Computed values

La$_{2}$IrAgAu in P4/nmm by r2SCAN => ε$_{2}$ at 0.5 eV excluding the intraband (Drude) term 52, ε$_{2}$ at 0.75 eV excluding the intraband (Drude) term 35, ε$_{2}$ at 1 eV excluding the intraband (Drude) term 20, ε$_{2}$ at 1.25 eV excluding the intraband (Drude) term 18, ε$_{2}$ at 1.5 eV excluding the intraband (Drude) term 24, ε$_{2}$ at 2 eV excluding the intraband (Drude) term 16
amorphous 63.9Ga$_{2}$O$_{3}$–36.1SnO$_{2}$ (mol%) by r2SCAN+rVV10 (remark: a learned potential made the glass) => κ$_{min}$ (Cahill-Pohl, 300 K) 1.0 W m-1 K-1, high-temperature k$_{min}$ from the Cahill model 1.2 W m-1 K-1, v$_{L}$ 5.44 km/s, v$_{T}$ 2.90 km/s
Tl$_{2}$SrVCl$_{6}$ in R-3 by r2SCAN+U+rVV10 shifted to the HSE06 gap => RI at 589 nm (polarization ⊥ c) 1.93, c-axis refractive index at 589 nm 1.91
rock salt LiCl by revPBE (remark: without LO-TO splitting) => highest Γ-point phonon frequency 137 cm-1 [experiment: LiCl (Fm-3m): highest zone-centre phonon 201 cm⁻¹ (film, far-infrared transmission)]